Simulation summary

[DFT-r2SCAN] LiKSi2O5 (space group Cm, #8): mass density = 2.51 g cm⁻³, energy above the convex hull of competing phases = 142 meV/atom, atomization energy per atom = 5.55 eV atom⁻¹
[DFT-r2SCAN] BaNiGe (space group Pnma): flat-surface solar absorptance = 52 %, plasmonic FOM (−Re ε/Im ε) at 633 nm = 0.00, R at 633 nm = 45 %, T_vis (daylight, 10 nm thick film) = 44 %, 633 nm reflectivity contrast between light polarizations = 25 points, avg. imaginary dielectric constant from band-to-band transitions (800–2500 nm) = 30.4
[DFT-HSE06] SrAl2Si2O8 (strontium aluminosilicate) (space group P-3, #147): calculated lowest direct bandgap = 6.83 eV
[DFT-PBEsol] erlichmanite (osmium(IV) sulfide): bulk modulus = 221 GPa
[rev-vdW-DF2] WNbSe2Te2 (space group P3m1): E_f = -0.45 eV atom⁻¹
[DFT-HSE06] AlSr3HO4 (space group I4/mcm, #140): calculated band gap = 6.05 eV
[DFT-PBEsol] Mo2ZrSe6, sheet, on the lattice of Hf2ZrSe6: DOS at EF = 0.390 states/eV per atom
[DFT-PBE] CoGe (cobalt monogermanide) (space group P6/mmm, #191): E_f = -0.21 eV atom⁻¹
[DFT (LDA)] AuRbPo (space group P63/mmc, #194): mass density = 8.14 g cm⁻³, total DOS at the Fermi energy = 0.06 per eV per atom
[PBE+D3] rocksalt sodium fluoride (space group Fm-3m, #225), -1% [111] uniaxial strain: calculated band gap = 6.45 eV; vs experiment: unstrained NaF (Fm-3m): band gap = 11.5 eV
[DFT-r2SCAN] C14 zirconium dialuminide (space group P63/mmc, #194): atomic volume = 17.6 Å³ per atom
[DFT-r2SCAN] Mo4In17S32 (space group Cmm2, #35): atomic volume = 22.1 Å³ per atom
[DFT-HSE06] sulvanite-type NbCu3Te4: calculated min. direct gap = 1.982 eV
[r²SCAN+D4] NbOBr2 (space group P-1): calculated Kane energy parameter of the lowest vertical band-to-band transition = 0.07 eV
[DFT-r2SCAN] Os4W7V5 (space group P2, #3): mass density = 16.25 g cm⁻³, energy above the convex hull of competing phases = 37 meV/atom, atomization energy per atom = 7.15 eV atom⁻¹, total DOS at the Fermi energy = 0.79 per eV per atom
[r²SCAN+rVV10] AlO(OH) (aluminum oxide hydroxide) (space group R3m, #160): mass density = 3.19 g cm⁻³, energy above the convex hull of competing phases = 28 meV/atom, atomization energy per atom = 5.47 eV atom⁻¹; vs experiment: AlO(OH) (phase not stated): density = 3.03 g/cm³
[LDA (VWN)] wurtzite beryllium monosulfide (space group P63mc, #186): calculated min. direct gap = 4.999 eV
[DFT-r2SCAN] LiYAu2As2 (space group P-3m1), no spin: bulk modulus = 58 GPa
[DFT-r2SCAN] IrPdKF7 (space group C2/c, #15): max. AM spin splitting = 0.17 eV, mean altermagnetic band splitting = 0.029 eV, E(lowest non-altermagnetic order) − E(lowest altermagnetic order) = 3.9 meV per magnetic atom
[DFT-PBE] HgPbO2 (space group R-3m, #166), constrained to the BaHgO2 lattice: calculated band gap = 1.48 eV
[r²SCAN+D3(BJ)] HfTe5 (hafnium pentatelluride) (space group Cmcm, #63), 2D sheet, 2L (remark: doubtful: the k-mesh, or the interpolation on it, may be too coarse): cleavage energy = 0.29 J/m2
[DFT-PBE] La2HfN2S2 (space group I4/mmm): atomic volume = 19.1 Å³ per atom
[bond-order (force field)] wurtzite ZnTe (space group P63mc), +1.6% uniaxial strain along [0001]: atomic volume = 27.6 Å³ per atom; vs experiment: unstrained ZnTe (P63mc): volume = 27.59 Å³/atom (diffraction)
[DFT (LDA)] NaCl-type calcium monoselenide, (001)-plane biaxial strain: +1.2%: calculated min. direct gap = 2.796 eV; vs experiment: unstrained CaSe (Fm-3m): smallest direct gap = 4.9 eV